First-principles data

cubic YHgF3 (Pm-3m) by DFT (PBE) -> heat of formation -3.1 eV/atom
trigonal SrSi2 (P-3m1) by WC -> heat of formation -0.5 eV/atom [experiment: SrSi2 (I41/amd): formation enthalpy -120.9 kJ/mol, or -0.4177 eV/atom (298 K, Knudsen effusion mass spectrometry and weight loss)]
NaSnS2 (R-3m) by r2SCAN+rVV10 -> heat of formation -0.8 eV/atom
rhombohedral LiF (R3m) by HSE06 hybrid DFT -> heat of formation -3.0 eV/atom [experiment: LiF (Fm-3m): formation enthalpy -3.197 eV/atom (298 K)]
tetragonal Mg2AuIn2 (I4/mmm) by DFT (PBE) -> heat of formation -0.3 eV/atom
cubic NiAgIn2 (Fm-3m) by DFT (PBE) (remark: doubtful: it includes the strain energy of another functional's geometry) -> heat of formation 0.1 eV/atom
LiYNiSn (F-43m) by r2SCAN+rVV10 -> heat of formation -0.6 eV/atom
tetragonal NbMoGe4 (P4/mmm) by DFT (PBEsol) -> heat of formation -0.3 eV/atom
tetragonal WTa2Pt (P4/mmm) by PET-OMat-S (machine-learned potential) -> heat of formation -0.3 eV/atom
cubic MnPdF6 (Fm-3m) by DFT (PBE) -> heat of formation -1.9 eV/atom
PbOs2O6 (R-3m) by r2SCAN meta-GGA -> heat of formation -1.2 eV/atom
Rb2LiIrI6 (P-3m1) by r2SCAN+rVV10 -> heat of formation -1.0 eV/atom
trigonal KPd3Bi2Te2 (P-3m1) by r2SCAN+rVV10 -> heat of formation -0.5 eV/atom
tetragonal K2TlGaTe4 (I-42m) by DFT (PBEsol) -> heat of formation -0.6 eV/atom
K2CdIn2Bi4 (Cmce) by r2SCAN+rVV10 -> heat of formation -0.3 eV/atom
rhombohedral Ti3Au2C2 (R-3m) by r2SCAN meta-GGA -> heat of formation -0.8 eV/atom
MnV3O5 (P-1) by r2SCAN+U -> heat of formation -2.3 eV/atom
NbTiMo2 (Cmmm) by PET-OMat-S (machine-learned potential) -> heat of formation -0.1 eV/atom
rhombohedral Sc2Zn3In (R-3m) by DFT (PBE) -> heat of formation -0.3 eV/atom
CaGaF5 (C2/c) by r2SCAN meta-GGA -> heat of formation -3.5 eV/atom
orthorhombic GaAlN2 (Pmc21) by HSE06 hybrid DFT -> heat of formation -1.0 eV/atom
tetragonal LiBaBi (P4/nmm) by r2SCAN meta-GGA -> heat of formation -1.0 eV/atom
tetragonal LiN3 (I-4m2) by r2SCAN meta-GGA -> heat of formation -0.1 eV/atom [experiment: LiN3 (C2/m): formation enthalpy 10.8 kJ/mol (298 K)]
hexagonal Zr2AlN (P63/mmc) by DFT (PBEsol) -> heat of formation -1.2 eV/atom